Simulation summary

hexagonal Sc3Os3Ge2Si (P-62m) by r²SCAN -> theoretical VBM–CBM gap 0.00 eV
triclinic CaAg(SO4)2 (P-1) by HSE06 -> theoretical VBM–CBM gap 2.13 eV
monoclinic Rb2In2SeS3 (Pm) by MN15 -> theoretical VBM–CBM gap 3.49 eV
orthorhombic InGaS3 (Cmc2_1), uniaxial [100] strain of -3%, laterally clamped by r²SCAN+D3(BJ) -> theoretical VBM–CBM gap 2.43 eV [expt.: unstrained InGaS3 (P61): band gap = 2.73 eV (imaging spectroscopic ellipsometry)]
Rb3MnBr5 (I4/mcm) by HSE06 -> theoretical VBM–CBM gap 4.86 eV
rhombohedral NaAsS2 (R-3m), constrained to the NaAsSe2 lattice by r²SCANh -> theoretical VBM–CBM gap 1.53 eV [expt.: unstrained NaAsS2 (P21/c): band gap = 2.23 eV]
orthorhombic Ga2TeSe (Ima2) by evGW0@r²SCAN -> theoretical VBM–CBM gap 0.63 eV [expt.: GaTe0.5Se0.5 (alloy, monoclinic, C2/m): band gap = 1.8 eV (nanostructure, photoluminescence)]
K4MgF6 (R-3c) by HSE06 -> theoretical VBM–CBM gap 8.47 eV
tetragonal GaN (P4_2/mnm), 4 GPa by HSEsol -> theoretical VBM–CBM gap 3.25 eV [expt.: GaN (adamantine) at ambient pressure: band gap = 3.4 eV (300 K)]
tetragonal AlTiN (P4/nmm) by r²SCAN -> theoretical VBM–CBM gap 0.00 eV
TbH2I (R-3m) by HSE06 (remark: 4f levels left out) -> theoretical VBM–CBM gap 2.27 eV
trigonal Ba3Np2VO9 (P-3m1) by HSE06 -> theoretical VBM–CBM gap 0.84 eV
MgMnSe2 (P4/nmm), 4 + 4 superlattice by MVS (remark: not the ground state) -> theoretical VBM–CBM gap 0.33 eV
Ba2PbZr3O9 (C2), +1.2% biaxial strain in the (100) plane by PBEsol -> theoretical VBM–CBM gap 3.34 eV
tetragonal Ti2WIn (P4/mmm), under uniaxial strain of +2% in the [110] direction by HSE06 -> theoretical VBM–CBM gap 0.00 eV
W2Si3O12 (Pbcn) by an optimally tuned hybrid with spin-orbit coupling -> theoretical VBM–CBM gap 5.41 eV